1. monoclinic Sm₂(CN₂)₃ (space group C2/m, no. 12), at 600 K: r²SCAN median speed of heat-carrying phonons along the lowest-κ direction 2.0 km s⁻¹, τ_median of heat carriers along the axis of smallest κ 5.8 ps
2. orthorhombic lithium copper protactinium telluride LiCuPaTe₃ (space group Cmcm, no. 63): r2SCAN+rVV10 shifted to the HSE06 gap long-wavelength index of refraction 3.41, ion-clamped dielectric constant 11.6, n(589 nm) 3.39, static electronic birefringence 1.044, birefringence at a wavelength of 589 nm 1.196, absorption threshold for vertical transitions at α = 1 μm⁻¹ 0.92 eV
3. TiVO4 (space group Pmma), (100) surface, 3.8 Å film: HSE (remark: doubtful: it includes the strain energy of another functional's geometry) surface energy γ 0.51 J/m²
4. tetragonal Pt-Pd-Cu compound Pt₂Pd₃Cu (space group P4/mmm, no. 123): vdW-DF3-opt1 average volume per atom 14.4 Å3/atom
5. monoclinic KNpO₂(NO₃)₃ (space group C2/c, no. 15): r2SCAN+U V_zz at the K nucleus -1.61 ×10²¹ V/m², K-site field-gradient asymmetry parameter 0.37, abs(C_Q) for K 2.34 MHz, highest zero-field quadrupole resonance frequency of the K nuclei 1.20 MHz
6. rhombohedral niobium silicide Nb₄Si (space group R-3, no. 148): r²SCAN volumetric mass density 7.86 g/cm³, energy relative to competing phases 41 meV/atom, cohesion energy 6.43 eV per atom, total density of states (TDOS) at E_F 0.83 per eV per atom; vs experimental value: Nb4Si (phase not stated): density = 8.01 g/cm³ (pycnometric)
7. (N2H6)(C2O2N8) (space group P-1): r2SCAN+rVV10 shifted to the HSE06 gap refractive index at 589 nm in a direction 52° from the a axis 1.52, index of refraction at 45° to the b-axis for a wavelength of 589 nm 2.01, refractive index at 589 nm at 30° to the c axis 2.03
8. Sn2P2Se6 (space group P21/c), F on Se's site, site 4e at 0.1 0.19 0.94: r2SCAN+rVV10 with HSE06 band edges (remark: further charges may be stable) trap level E_t − E_v (+/-) 0.85 eV, trap depth E_c − E_t (+/-) 0.87 eV
9. monoclinic Cu₂ZnSiTe₂S₂ (space group C2, no. 5): r2SCAN + spin-orbit coupling (remark: The undoped crystal's own electrons and holes change the coefficient by 10 μV/K or more up to 10¹⁸ per cm³ at 900 K, and the second set's often at heavier doping and lower temperature too. Those values hang on the gap, and on giving electrons and holes the same relaxation time. r2SCAN usually makes a gap too narrow. HSE06 gives these bands a gap of 1.66 eV) Seebeck coefficient S of the undoped material in its most conductive direction at 600 K -558 μV K⁻¹, Seebeck coefficient S of the undoped material in its most conductive direction at 900 K -381 μV K⁻¹, 600 K undoped thermopower along the axis of second-highest σ -582 μV K⁻¹, 900 K undoped thermopower along the axis of second-highest σ -405 μV K⁻¹, undoped Seebeck coefficient along the third-best conducting direction at 600 K -566 μV K⁻¹, undoped Seebeck coefficient along the third-best conducting direction at 900 K -374 μV K⁻¹
10. rhombohedral tantalum niobium nitride TaNb₄N₅ (space group R-3m, no. 166): DFT-LDA (remark: doubtful: it includes the strain energy of another functional's geometry) formation energy -1.38 eV per atom
11. monoclinic Sn₄GeS₆ (space group Cc, no. 9): r2SCAN+rVV10 distance to the convex hull 110 meV/atom, cohesion energy 3.69 eV per atom, volumetric mass density 4.00 g/cm³, formation energy E_f calculated with spin–orbit coupling (SOC) -0.373 eV per atom
12. hexagonal Y-Ag-Zn compound YAgZn₄ (space group P6/mmm, no. 191): r²SCAN calculated bandgap 0.00 eV
13. trigonal barium zirconium titanium oxide Ba₃ZrTi₂O₉ (space group P-3m1, no. 164), electrons: HSE06 + spin-orbit coupling thermopower S with 1e+18 carriers/cm³ at 900 K -752 μV K⁻¹, thermopower S with 1e+19 carriers/cm³ at 900 K -554 μV K⁻¹, thermopower S with 1e+20 carriers/cm³ at 900 K -357 μV K⁻¹, thermopower S with 1e+21 carriers/cm³ at 900 K -169 μV K⁻¹
14. a-Ga₁₆Sb₂₅Te₅₃Se₆: r²SCAN (remark: a learned potential made the glass) static dielectric constant 30.568
15. L10 VIr: TPSS average volume per atom 13.7 Å3/atom; vs experimental value: volume = 14.00 Å³/atom (diffraction)
16. ScGe₂ (021) on Bi₂O₂Se (103): r2SCAN+rVV10 shortest film–substrate distance 1.93 Å
17. NbAl2Mn3 (space group P4/mmm), on the lattice of HfAl2Mn3: rev-vdW-DF2+SOC calculated bandgap 0.00 eV
18. monoclinic Sr₂Sb₂O₂S₃ (space group C2/m, no. 12), electrons: r2SCAN + spin-orbit coupling thermopower S with 1e+18 carriers/cm³ at 300 K -477 μV K⁻¹, thermopower S with 1e+19 carriers/cm³ at 300 K -286 μV K⁻¹, thermopower S with 1e+20 carriers/cm³ at 300 K -138 μV K⁻¹, thermopower S with 1e+21 carriers/cm³ at 300 K -33 μV K⁻¹
19. orthorhombic Ba-In-Ga-Sn compound Ba₃InGaSn₂ (space group Imm2, no. 44): r²SCAN formation energy -0.74 eV per atom
20. TaOCl2 (space group C2/m): HSE calculated bandgap 1.82 eV
21. trigonal Pb₃SSe₂ (space group P-3m1, no. 164): r²SCAN average volume per atom 28.5 Å3/atom
22. orthorhombic Ca-Ag-Al compound CaAgAl₄ (space group Cmcm, no. 63): r²SCAN real part of the dielectric constant at a wavelength of 633 nm -9.4, imaginary part of the dielectric constant at a wavelength of 633 nm 35
23. tetragonal LaNiNb₂O₇F (space group P4/mmm, no. 123): GGA-PBEsol average volume per atom 14.2 Å3/atom
24. monoclinic Sc₄Te₅S (space group C2/m, no. 12), holes: r2SCAN + spin-orbit coupling (remark: The undoped crystal's own electrons and holes change the coefficient by 10 μV/K or more up to 10²¹ per cm³ at 300 K, up to 10²¹ at 600 K and up to 10²¹ at 900 K, and the second set's often at heavier doping and lower temperature too. Those values, of which some even have their sign reversed, hang on the overlap, and on giving electrons and holes the same relaxation time. r2SCAN can close a real gap) thermopower S with 1e+21 carriers/cm³ at 900 K 15 μV K⁻¹
25. tilasite (CaMg(AsO₄)F), La_Ca: HSE trap level E_t − E_v (+/-) 5.25 eV, trap depth E_c − E_t (+/-) 1.07 eV
26. orthorhombic bismuth orthovanadate (BiVO₄) (space group Pbcn, no. 60): r²SCAN ion-clamped dielectric constant 5.64, refraction index 2.37, birefringence Δn 0.081, below-gap reflectance 0.166, electronic polarizability α_e 11.6 Å³ per formula unit, highest polar longitudinal optical phonon frequency 901 cm^-1; vs experimental value: refractive index = 2.51 (pucherite, orthorhombic, at 671 nm, greatest principal value, lithium line)
27. tetragonal AgMgAsO₄ (space group I-4, no. 82), Mg_As: r2SCAN with HSE06 band edges (remark: further charges may be stable) no. of unpaired e⁻ (charge -2) 1
28. trigonal AlB₅N₆ (space group P3m1, no. 156), +2.25% biaxial strain in the (0001) plane, other dimensions held: HSE calculated bandgap 5.25 eV
29. YInF4 (space group C2/c): GGA-PBEsol maximum zone-centre vibrational frequency of the computational cell 527.0 cm^-1
30. monoclinic potassium indium gallium sulfide K₂InGaS₄ (space group C2/c, no. 15), gap: HSE06, wavelength: 193, period: 100, width: 30, height: 150: r2SCAN with the gap of HSE06, with independent particles 193 nm refractive index (RI) of the film 2.51, k (film, λ = 193 nm) 1.12
31. rhombohedral Zr-Ti-Ni compound ZrTi₂Ni₉ (space group R3m, no. 160): r²SCAN Zr 4d orbital occupancy per atom 3.4, normalized first moment of the occupied Zr 4d projected density of states about E_F -3.44 eV, Ti 3d orbital occupancy per atom 2.9, normalized first moment of the occupied Ti 3d projected density of states about E_F -2.80 eV, Ni 3d orbital occupancy per atom 8.8, normalized first moment of the occupied Ni 3d projected density of states about E_F -2.32 eV
32. CsSi(P2O7)F (space group P21), at 300 K: r²SCAN cubic-to-harmonic force ratio in percent at classical thermal displacements 12, % of heat-carrying phonon scattering from 4ph processes 16, tunnelling contribution as a percentage of thermal conductivity 14